Calculated properties

When a gallium dopant on an indium site (Ga_In) in tetragonal Cu2InMnSe4 in I-42m, no. 121 (1 out of 4) is calculated with r²SCAN, the substitution energy is 0.0 eV. When the strontium pyroniobate (010) [Cmc21]/barium stannate (110) [Pm-3m] heterojunction is calculated with r2SCAN+rVV10 with HSE06 band edges, the valence offset (film less substrate) is -0.141 eV and the conduction offset (film less substrate) is 1.33 eV. We ran r2SCAN+rVV10 on the 121Sb Mössbauer spectrum of CsLi2AcSb2 in P-3m1 and found that its isomer shift against InSb (Sb) is 1.46 mm/s, its quadrupole coupling (Sb) is -0.85 mm/s, its field gradient Vzz (Sb) is 1.94 ×10²¹ V/m² and its field gradient's asymmetry (Sb) is 0.00. When Hf6CrTe2 in P-62m is calculated with r²SCAN, the largest spin moment within a sphere is 2.19 μB. When monoclinic HfZr5C5 in Cm, no. 8 is calculated with r²SCAN, the shear modulus is 151 GPa and the Young's modulus is 359 GPa. When a nitrogen antisite on the aluminum site (N_Al) in triclinic Al17O21N3 in P1, no. 1 (Wyckoff position 1a (0.74, 0.37, 0.51)) is calculated with r2SCAN with HSE06 band edges (remark: further charges may be stable), the zero phonon line (hole capture at charge -1) is 3.24 eV, the relaxation energy (hole capture at charge -1) is 1.62 eV, the mean phonon energy (hole capture at charge -1) is 97 meV, the lower bound on the Huang Rhys factor (hole capture at charge -1) is 16.6, the classical barrier to nonradiative capture (hole capture at charge -1) is 0.41 eV and the emission peak if radiative (hole capture at charge -1) is 1.62 eV. When hexagonal Ti4ZnSiC2 in P-6m2, no. 187 is calculated with r²SCAN, the volume is 13 Å³ per atom. We ran r²SCAN on the silicon-silicon pair (Si_Hf–Si_Hf) in zircon-type hafnium(IV) silicate (remark: Si_Hf–Si_Hf(+4) may not be converged) and found that its transition level above valence band (+4/+3) is -0.64 eV. We ran r²SCAN on Ti3Mo2Pt in Cmmm and found that its nearest neighbours (Ti–Mo) is 2.69 Å and its nearest neighbours (Ti–Pt) is 2.73 Å. We ran HSE06 on the (10-14) surface of La2CoFeO6 in R-3 (ending in 2 O over La2CoFeO2, from the bulk band edges) and found that its surface electron affinity is 3.6 eV. We ran AM05 on rhombohedral Ba2AuAs in R-3m, no. 166 and found that its lowest optical phonon at the zone centre (negative if imaginary) is 62.67 cm⁻¹. As measured, SnS (Pnma) has a bulk modulus of 36.6 GPa (synchrotron powder XRD under pressure). We ran r2SCAN+rVV10 on herzenbergite (stannous sulfide) and found that its bulk modulus is 33 GPa.